PET-OMAD-S (machine-learned potential) gives Na<sub>2</sub>HgO<sub>2</sub> (I4/mmm, no. 139) a mean lattice thermal conductivity at 300 K of 4.493 W/(m K), a lattice thermal conductivity across the c axis at 300 K of 4.222 W/(m K), a lattice thermal conductivity along the c axis at 300 K of 5.034 W/(m K) and a mean lattice thermal conductivity at 300 K with a single isotope of each element of 4.517 W/(m K). WC predicts that NaNCO (R3m) (+1.2% biaxial strain in the (0001) plane) has a volume of 15 Å³ per atom. Measurements on unstrained NaNCO (R3m) find a volume of 13.93 Å³/atom (diffraction). r2SCAN+U gives titanium trifluoride (Cmmm, no. 65) a net moment of 0.0 μB per atom. r2SCAN+U predicts that CuMn<sub>2</sub>Cl<sub>6</sub> (C2/m, no. 12) has a density of 3.36 g/cm³, an energy above competing phases of 67 meV/atom and a states at Fermi level of 0.04 per eV per atom. linear response in PBEsol predicts that LiC (Cmcm) has an electron-phonon coupling λ of 0.58. PET-MAD-S 1.6 (machine-learned potential) gives Ga<sub>2</sub>PSb (R3m, no. 160) a volume of 24 Å³ per atom. HSE06 gives K<sub>2</sub>CuP (Cmcm, no. 63) a theoretical band gap of 1.9 eV. PBEsol gives Rh2Pt (C2/m) a density of 15.84 g/cm³ and a states at Fermi level of 1.52 per eV per atom. EAM (force field) predicts that Mo<sub>3</sub>Ni (Pm-3m, no. 221) has a shear modulus (Hill average) of 29.96 GPa, a Young's modulus (Hill average) of 82.11 GPa, an elastic constant C11 of 118.6 GPa, an elastic constant C12 of 99.12 GPa, an elastic constant C44 of 60.67 GPa and a Poisson's ratio (Hill average) of 0.370. r2SCAN gives LiSiBO4 (I-4) an electronic permittivity by r2SCAN of 2.62. PBE predicts that ruthenium disulfide (P4<sub>2</sub>/mnm, no. 136) has a volume of 18 Å³ per atom. In the lab, RuS2 (Pa-3) shows a volume of 14.72 Å³/atom (diffraction). r2SCAN+rVV10 predicts that CsLi<sub>2</sub>AgPo<sub>2</sub> (C2/m, no. 12) has a net moment of 0.0 μB per atom.